formula & space group & system & theory & result & measured \\
\hline
Sc$_3$As$_2$Se & Immm, no. 71 & - & r2SCAN & Sc 3d partial density of states at the Fermi level per eV per Sc atom 0.51; As 4s partial density of states at the Fermi level per eV per As atom 0.002; As 4p partial density of states at the Fermi level per eV per As atom 0.062; Se 4p partial density of states at the Fermi level per eV per Se atom 0.052 & - \\
Ga7AlAs8 & F-43m & holes & HSE06 with spin–orbit coupling & (PF/τ)_max (300 K, abs(S) ≥ 100 μV/K) 6.1 ×10¹⁰ W/(m K² s); (PF/τ)_max (600 K, abs(S) ≥ 100 μV/K) 28 ×10¹⁰ W/(m K² s) & - \\
HfMo2 & I4/mmm & - & r2SCAN & ε$_2$ at 0.5 eV excluding the intraband (Drude) term 44; ε$_2$ at 0.75 eV excluding the intraband (Drude) term 38; ε$_2$ at 1 eV excluding the intraband (Drude) term 28; ε$_2$ at 1.25 eV excluding the intraband (Drude) term 24; ε$_2$ at 1.5 eV excluding the intraband (Drude) term 21; ε$_2$ at 2 eV excluding the intraband (Drude) term 33 & - \\
delafossite AgAlO$_2$ & R-3m, no. 166 & -1.5% uniaxial strain along [11-20] & HSE06 & calculated band gap 2.86 eV & unstrained AgAlO2 (3-layer polytype, R-3m): band gap = 3.2 eV (powder, diffuse reflectance) \\